Calculated properties

Zr3NiPd3As4 (Pm)
functional: r²SCAN
field gradient Vzz (Ni): -2.00 ×10²¹ V/m²
field gradient's asymmetry (Ni): 0.34
quadrupole coupling size (Ni): 7.84 MHz
highest NQR line (Ni): 4.00 MHz

CaCuSTe<sub>2</sub>Y (Cmcm)
functional: r²SCAN
electron mass (along a): 0.33 m_e
electron mass (along b): 0.68 m_e
electron mass (along c): 0.85 m_e

Au<sub>3</sub>In (Pmmn), under 9 GPa
functional: r²SCAN
volume: 17.3 Å³ per atom
lab value: Au3In (Pmmn) at ambient pressure: volume = 17.98 Å³/atom (diffraction)

Th3N4 (R-3m), (10-11) surface, ending in N over Th, from the bulk band edges
functional: HSE06
surface electron affinity: 0.61 eV

BSiTa<sub>4</sub> (P4/mcc)
functional: r²SCAN
remark: metallic, and in good metals electrons carry most of the heat
bulk over shear modulus: 1.50
longitudinal sound speed: 5.65 km/s
transverse sound speed: 3.36 km/s
mean sound speed: 3.72 km/s
Debye temperature: 451 K
minimum lattice thermal conductivity: 1.1 W/(m K)

T′-La2CuO4 (I4/mmm), +3.6% shear strain between [001] and [110]
functional: r²SCAN
reflectance at 589 nm: 7.599 %
refractive index at 589 nm: 1.714
extinction coefficient at 589 nm: 0.232
refractive index at 193 nm: 2.392
extinction coefficient at 193 nm: 1.001

Br<sub>3</sub>InK (P-3), missing Br atom, Wyckoff position 6g (0.09, 0.39, 0.12)
functional: r2SCAN+rVV10 with HSE06 band edges
emission width at 300 K (hole capture at charge -1): 0.51 eV

Cu<sub>2</sub>GeS<sub>4</sub>Sr (C2), temperature: 300 K
functional: r²SCAN
lattice thermal conductivity: 0.86 W/(m K)
isotopically pure lattice thermal conductivity: 0.87 W/(m K)
lattice thermal conductivity in 100 nm grains: 0.71 W/(m K)
lattice thermal diffusivity: 0.48 mm²/s
isochoric heat capacity: 1.79 MJ/(m³ K)
heat capacity weighted anharmonic linewidth percent of frequency: 6.0